{"compound": "SrMg3Cu8", "space_group": "R3m", "method": "DFT (r2SCAN)", "formation energy per atom [eV/atom]": -0.06}
{"compound": "RbLiSeCl6", "space_group": "P312", "method": "r2SCAN+rVV10", "formation energy per atom [eV/atom]": -1.25}
{"compound": "YAgP2Se6", "space_group": "P-31c", "method": "r2SCAN+rVV10", "geometric thickness of one layer (without vdW radii) [Å]": 3.58, "lattice strain on going from bulk to free-standing monolayer [%]": 0.0, "bulk interlayer spacing [Å]": 6.75, "minimum interlayer atom–atom distance [Å]": 3.83}
{"compound": "double perovskite Ba2NiMoO6", "space_group": "Fm-3m", "experiment": "volume = 13.03 Å³/atom (diffraction)", "method": "r2SCAN+rVV10", "mean atomic volume [A^3/atom]": 12.9}
{"compound": "In5Bi(0001) slab", "space_group": "R32", "system": "terminated by 3 In over In and, on the other side, terminated by In over Bi", "method": "DFT (r2SCAN)", "average surface energy [J m⁻²]": 0.29, "average isotropic surface stress (positive = tensile) [N/m]": 0.8}
{"compound": "BaBi2O6", "space_group": "P-31m", "system": "(10-11) surface, 14.8 Å film", "method": "hybrid DFT (HSE06)", "mean NN distance [Å]": 2.135, "film thickness (nucleus to nucleus) [Å]": 13.32, "minimum nearest-neighbour distance [Å]": 1.953}
{"compound": "K2Tl2SnCl6", "space_group": "C2/m", "method": "hybrid DFT (HSE06)", "computed minimum direct band gap [eV]": 3.62, "computed band gap in the presence of spin-orbit coupling [eV]": 3.26, "computed direct band gap with SOC [eV]": 3.40}
{"compound": "Ca3Au9Sn2", "space_group": "Immm", "method": "DFT (r2SCAN)", "spectral reflectance R(λ) at 450 nm [%]": 62, "spectral reflectance R(λ) at 550 nm [%]": 68, "spectral reflectance R(λ) at 633 nm [%]": 70, "spectral reflectance R(λ) at 650 nm [%]": 71}